Calculated properties

formula  space group  measured  functional  volume per atom [Å3/atom]
Ca2Ni3Ir  R-3m  -  r2SCAN  15.7
chalcopyrite ZnSiSb2  -  -  PBEsol  27.2
tetragonal Ru1 Ta4 W1  P4/mmm, No. 123  -  PBEsol  16.5
monoclinic Ga1 Ti2 V2  C2/m, No. 12  -  r2SCAN  15.4
tetragonal Co4 Pb1 Sc5  P4/mmm, No. 123  -  LDA  15.8
orthorhombic Li1 O3 Ta1  Pnma, No. 62  Li1 O3 Ta1 (R3c): volume = 10.57 Å³/atom (293 K, diffraction)  r2SCAN  10.1
tetragonal Au1 Lu3 Ni2  P4/mmm, No. 123  -  r2SCAN  19.0
cubic Pt1 Ti1  P2_13, No. 198  Pt1 Ti1 (Pm-3m): volume = 16.26 Å³/atom (diffraction)  HSE06  16.0